Simulation summary

Within r²SCAN, RbSbSe2 (space group C2/c) is found to have a r2SCAN high-frequency relative permittivity of 5.59.
Within r²SCAN, WC-type molybdenum phosphide is found to have an E_f of -0.71 eV per atom.
IrRhAl₂ (space group P4/mmm) (1 + 1 superlattice) was studied in r²SCAN, where its E_f equals -1.11 eV per atom.
ErZrOs2 (space group P4/mmm) was studied in GGA-PBEsol, where its cell volume per atom equals 17.8 Å^3/atom.
Within r²SCAN, zinc-blende boron arsenide (+2.4% biaxial strain in the (111) plane, other dimensions held) is found to have a harmonic mean of the directional hole effective masses of 0.217 m0, an energy relative to the unstrained structure of 17.82 meV atom⁻¹ and an average in-plane stress (tensile positive) of 8.287 GPa.
MgSnP₂ (space group Pmc2₁) was studied in at 0 K, r2SCAN, where its maximum rij^S equals 2.32 pm/V, its max. n³r^S equals 55.0 pm/V and its best-direction ratio of clamped n³r to the dielectric constant along the field equals 5.01 pm/V.
Within GGA-PBE, TiV₂C (space group I4/mmm) is found to have a cell volume per atom of 12.4 Å^3/atom.
Within r²SCAN, Mn3Sn2 (space group Pnma) is found to have a largest local moment of 3.72 Bohr magnetons, a magnetic polarization J of 1.34 T, an abs(P(EF)) of 51 % and an energy change from FM to the most stable non-FM ordering of 2 meV per magnetic atom. Experimentally, Mn3Sn2 (Pnma) has an ordered moment of 2.3 μB (powder, for Mn, neutron diffraction at low temperature).
Within r²SCAN, KTaMo2O9 (space group Cm) is found to have an ε∞ of 4.48, a lowest optical phonon frequency of 55 cm^-1, a highest optical phonon frequency for q → 0 including the nonanalytic term of 972 cm^-1, a highest principal index of refraction of 2.20 and a maximum principal value of the tantalum Born effective charge tensor of 10.32 e.
Within r²SCAN, Sn₃Se₂Br₂ (space group C2/m) is found to have a r2SCAN high-frequency relative permittivity of 10.09.
Within rSCAN, TiAl₃ (titanium trialuminide) (space group P4/mmm) (on the lattice of CoAl3) (remark: doubtful) is found to have a mean carrier speed at the Fermi energy of 4.060 10⁵ m/s.
B₂NP (space group P4̄m2) (+3% uniaxial strain along [001]) was studied in r²SCAN, where its a-axis lattice constant equals 2.887 angstrom, its lattice parameter c equals 4.260 angstrom, its D_calc equals 3.116 g/cm3, its average nearest-neighbor distance equals 1.747 angstrom, its shortest P–neighbor distance in the first coordination shell equals 1.903 angstrom and its longest P–neighbour distance in the first coordination sphere equals 1.903 angstrom.
ThGeO₄ (thorium germanate) (space group I4₁/amd) was studied in r²SCAN, where its E_f equals -3.01 eV per atom.
NpMn₂ (space group Fd3̄m) was studied in r²SCAN, where its bulk elastic modulus equals 67 GPa.
LiMgCd₂ (space group Fm3̄m) was studied in r2SCAN, for the best-conducting or the mean polarisation, where its lowest plasmon energy (best-conducting or mean polarization) equals 8.84 eV.
Mg₇Al₂O₁₀ (space group P2/m) was studied in r2SCANh, where its computed direct band gap equals 6.60 eV, its D_calc equals 3.65 g/cm3 and its energy relative to competing phases equals 38 meV atom⁻¹.
Ra2Pd (space group Pa-3) was studied in r²SCAN, where its D_calc equals 6.85 g/cm3, its energy relative to competing phases equals 68 meV atom⁻¹, its atomisation energy per atom equals 2.67 eV per atom and its DOS at EF equals 0.26 per eV per atom.
SnSiC₂ (space group P3m1) was studied in PET-OMat-S (machine-learned potential), where its lowest optical phonon frequency at Γ (imaginary shown as negative) equals 86.76 cm^-1.
Within r2SCAN+rVV10, CsTl₄Br₅ (space group C2/m) is found to have a D_calc of 6.90 g/cm3, an energy relative to competing phases of 10 meV atom⁻¹ and an atomisation energy per atom of 2.93 eV per atom.
Within r²SCAN, ZrV₂O₆Cl₂ (space group P3̄m1) is found to have a D_calc of 3.01 g/cm3, an energy relative to competing phases of -19 meV atom⁻¹ and an atomisation energy per atom of 5.77 eV per atom.
Within r²SCAN, Ba₂(BH₄)P (space group P6₃mc) is found to have a D_calc of 3.59 g/cm3 and an atomisation energy per atom of 3.63 eV per atom.
Within an independent-particle absorption spectrum (r2SCAN+D4, shifted to HSE06's gap), NbSBr (space group R3m) is found to have a high-frequency dielectric constant ε∞ in the independent-particle approximation of 10.75, a spread of the absorption onset energy E_onset between polarisations of 0.16 eV and a computed blueshift of the optical absorption onset from the electronic band gap of 0.46 eV.
Within r²SCAN, Ca₃SbN (space group R3̄m) is found to have a hole effective mass in the heaviest direction of 0.48 m0, a VB1–VB2 splitting at the VBM of 0.23 eV, a smallest splitting between the lowest and next conduction bands near the conduction band minimum of 0.00 eV, a smallest energy separation to the next band among states near the valence band maximum of 0.18 eV, an abs(Ec↑ − Ec↓) of 0.00 eV and an abs(Ev↑ − Ev↓) of 0.00 eV.
Al₄TeSe₂S (space group P3m1) was studied in PBE+D3, where its computed maximum gap around the Fermi energy equals 0.603 eV and its computed gap between the highest occupied and lowest unoccupied levels equals 0.603 eV.
Na₂O (disodium oxide) (space group Fm3̄m) (at 15 GPa) was studied in PBE+D3(BJ), where its cell volume per atom equals 11.4 Å^3/atom. As measured, Na2O (Fm-3m) at ambient pressure has a volume of 14.25 Å³/atom (diffraction).
RbTl₃Br₄ (space group Pm3̄m) (gap: HSE06) was studied in the Bethe-Salpeter equation (on r2SCAN's bands, from HSE06's gap), where its E_opt (lowest bright exciton, band gap from HSE06) equals 2.58 eV.
Within r2SCAN+U, Ca₂Cr₅O₁₀ (space group C2/m) is found to have a D_calc of 4.11 g/cm3 and a DOS at EF of 0.12 per eV per atom.
La₂Sc₃Ta₄N₁₁ (space group C2/m) (no spin) was studied in GGA-PBE, where its E_f equals -1.45 eV per atom.
Within r2SCAN+U, Zn2Mn3O8 (space group R-3m) is found to have a D_calc of 5.20 g/cm3. Experiment gives Zn2Mn3O8 (ordered spinel) a density of 5.06 g/cm³ (X-ray density).
Within r²SCAN, CsInF3 (space group Fm-3m) is found to have a r2SCAN high-frequency relative permittivity of 2.83.
SrMnSO₂ (space group P4/mmm) was studied in PET-OMat-S (machine-learned potential) (remark: not the ground state), where its lowest optical phonon frequency at Γ (imaginary shown as negative) equals -133.0 cm^-1.
Dy4Ir7Sb6 (space group Im-3m) was studied in GGA-PBE (remark: 4f levels left out), where its computed Eg equals 0.00 eV.